Calculated properties

With r²SCAN+rVV10, we obtain for Rb₂KIrBr₆ (space group Fm3̄m) a computed smallest direct gap of 2.01 eV and a computed Eg (with SOC) of 1.78 eV. Calculations on AgCuIn₂Te₄ (space group I4̄2m) with HSE06 hybrid DFT yield a computed smallest direct gap of 0.72 eV, a computed Eg (with SOC) of 0.48 eV and a computed smallest direct gap including spin–orbit coupling (SOC) of 0.48 eV. With r²SCAN+U+rVV10, we obtain for CsNa₂YAl₂V₈Si₁₄O₄₆ (space group P1) a computed smallest direct gap of 1.17 eV and a computed Eg (with SOC) of 0.57 eV. Calculations on ZnSnSbP (space group Cc) with HSE06 hybrid DFT yield a computed smallest direct gap of 0.93 eV, a computed Eg (with SOC) of 0.85 eV and a computed smallest direct gap including spin–orbit coupling (SOC) of 0.85 eV. Calculations on Na₂CaTiO₄ (space group I4̄2m) with HSE06 hybrid DFT yield a computed smallest direct gap of 5.42 eV and a computed Eg (with SOC) of 5.34 eV. With r2SCAN meta-GGA, we obtain for Sr₆Bi₂O₁₁ (space group P1) a computed smallest direct gap of 2.18 eV and a computed Eg (with SOC) of 2.08 eV. Experiment gives Ba2YInTe5 (Cmc21) a band gap of 1.36 eV (powder, diffuse reflectance). With LC-ωPBE, we obtain for Ba₂YInTe₅ (space group Cmc2₁) (at the r2SCAN+rVV10 geometry) a computed smallest direct gap of 5.66 eV. Calculations on KNaFe₂Cl₈ (space group C2/m) with HSE06 hybrid DFT yield a computed smallest direct gap of 3.71 eV. As measured, Al2Te3 (hexagonal, P63mc) has a band gap of 2.3 eV. As measured, Al2Te3 (phase not stated) has a band gap of 2.5 eV. With HSE06 hybrid DFT, we obtain for aluminum telluride (space group Cc) a computed smallest direct gap of 2.23 eV, a computed Eg (with SOC) of 1.93 eV and a computed smallest direct gap including spin–orbit coupling (SOC) of 2.08 eV. With HSE06 hybrid DFT, we obtain for SrAmO4 (space group Pbcm) a computed smallest direct gap of 1.66 eV. With HSE06 hybrid DFT, we obtain for TiCl₂F (space group Immm) a computed smallest direct gap of 2.90 eV. Calculations on GaGeO₃ (space group P3̄1m) with GW (G₀W₀@r²SCAN) yield a computed smallest direct gap of 4.83 eV, a quasiparticle weight at the valence band maximum of 0.79, a Z factor at the conduction band edge of 0.83, a computed Eg (with SOC) of 4.76 eV and a computed smallest direct gap including spin–orbit coupling (SOC) of 4.83 eV. Calculations on TmGeO (space group P-3m1) with r2SCAN meta-GGA (remark: 4f levels left out) yield a computed smallest direct gap of 1.17 eV. Calculations on MoTcBr7 (space group R-3m) with r²SCAN+rVV10 yield a computed smallest direct gap of 0.85 eV. With HSE06 hybrid DFT, we obtain for Na3LaPu2Se6 (space group C2/m) a computed smallest direct gap of 2.23 eV. Calculations on Sr₂AcNpN₄ (space group P2/m) with HSE06 hybrid DFT yield a computed smallest direct gap of 1.17 eV.